Computed values

chalcopyrite CuBSe2 (I-42d), -4.5% biaxial strain in the (100) plane
functional: PET-OMat-S (machine-learned potential)
energy relative to the unstrained structure: 31.15 meV/atom
average in-plane stress (tensile positive): -6.597 GPa

polydymite (trinickel tetrasulfide)
functional: r2SCAN meta-GGA
incompressibility: 101 GPa

B55C28N17 glass (density 2.530 g/cm³)
functional: r2SCAN+rVV10
remark: a learned potential made the glass; this method failed its lab check; its conductivities tend to be low
Allen-Feldman thermal conductivity at 600 K: 2.71 W/m·K

C15 Al2Gd
functional: r2SCAN meta-GGA
modulus of rigidity: 68.5 GPa
elastic modulus: 161 GPa
ν: 0.17
density: 5.72 g cm⁻³
bulk modulus: 81.7 GPa
universal anisotropic index: 0.01
experiment: density 5.689 g/cm³ (X-ray density), bulk modulus 80 GPa

tricopper silicide (Pm-3m), neutral copper vacancy, Cu-rich
functional: r2SCAN meta-GGA
formation energy E_f: 0.76 eV

Pt2Cu5Al (Pbam)
functional: r2SCAN meta-GGA
hyperbolic bandwidth: 0.00 eV
average interband ε₂ between 800 and 2500 nm: 50

Hg3ZnMg2Sr2Si4 (Cm)
functional: r2SCAN meta-GGA
volume per atom: 22.1 Å³ per atom

As2TeSeCl2 (P-1)
functional: PET-OMat-S+D3(BJ) (machine-learned potential)
formation energy per atom: -0.45 eV per atom

tetradymite-type Sb2Te2Se (R-3m), tellurium-on-antimony antisite, in the growth that favours it most
functional: r2SCAN+rVV10 with HSE06 band edges
remark: further charges may be stable
defect formation energy at the valence band maximum (q = +1): 0.48 eV
defect formation energy at the valence band maximum (q = 0): 0.79 eV
defect formation energy at the valence band maximum (q = -1): 1.06 eV

Ru2SrAsP (I4mm)
functional: r2SCAN meta-GGA
average net Bader charge per Sr atom: 1.45 e
average net Bader charge per Ru atom: -0.21 e
average net Bader charge per As atom: -0.50 e
average net Bader charge per P atom: -0.54 e

Zn3CdS4 (P-4m2)
functional: DFT (PBEsol)
polycrystalline shear modulus in the Voigt-Reuss-Hill approximation: 28.90 GPa
VRH-averaged elastic modulus E: 76.75 GPa
single-crystal elastic constant C11: 120.8 GPa
single-crystal elastic constant C12: 37.69 GPa
single-crystal elastic constant C13: 62.94 GPa

P63/mmc NiAs(10-10)/P63/mmc MoSe2(0001) interface
functional: r2SCAN+rVV10
smallest cross-interface atomic separation: 3.32 Å
interfacial dipole energy: 0.11 eV

Al2ZnGeO6 (R3)
functional: HSE06 hybrid DFT
calculated smallest direct gap: 5.601 eV

Mo7Ta (Pmmm)
functional: r2SCAN meta-GGA
resistivity × MFP, worst axis: 8.03 ×10⁻¹⁶ Ω m²

ScCd2SbO6 (R3)
functional: r2SCAN meta-GGA
modulus of rigidity: 80.1 GPa
elastic modulus: 207 GPa
ν: 0.29
density: 6.64 g cm⁻³
bulk modulus: 163 GPa
universal anisotropic index: 0.21

NiV2O10P2 (P21/c), at 600 K
functional: r2SCAN+U
phonon frequency at which cumulative κ_lat reaches 50% of the total: 70 cm⁻¹
phonon frequency at which cumulative κ_lat reaches 90% of the total: 369 cm⁻¹

VCrGaC (P-3m1)
functional: r2SCAN meta-GGA
volume per atom: 11.3 Å³ per atom

CaAgSb (Pnma), Li on Ca's site
functional: HSE06 hybrid DFT
(0/-1) charge transition level above the VBM: 0.00 eV
(0/-1) charge transition level below the CBM: 0.42 eV

rutile SnO2 (P42/mnm), Al on Sn's site next to Zn on Sn's site
functional: HSE06 hybrid DFT
magnetic moment (q = -2): 1 Bohr magnetons
magnetic moment (q = -3): 0 Bohr magnetons

Pnma CaMnO3(010)/P4/nmm SrTiN2(001) interface
functional: r2SCAN+rVV10
work of separation: 3.67 J/m^2
smallest cross-interface atomic separation: 1.94 Å
interfacial dipole energy: 3.65 eV

PtSr4O6 (R-3c), at 600 K
functional: r2SCAN meta-GGA
phonon frequency at which cumulative κ_lat reaches 50% of the total: 62 cm⁻¹
phonon frequency at which cumulative κ_lat reaches 90% of the total: 173 cm⁻¹

Ir4HfY3 (P4/mmm)
functional: r2SCAN meta-GGA
CIELAB lightness: 75
CIELAB a*: 7
b*: 15
C* (CIELAB color): 16

SnGa2MgN4 (I-42m)
functional: r2SCAN with spin–orbit coupling
thermopower S (undoped, T = 900 K): -651 μV/K

CuBSSe (010) (Cc), 7.2 Å film
functional: HISS
calculated smallest direct gap: 2.785 eV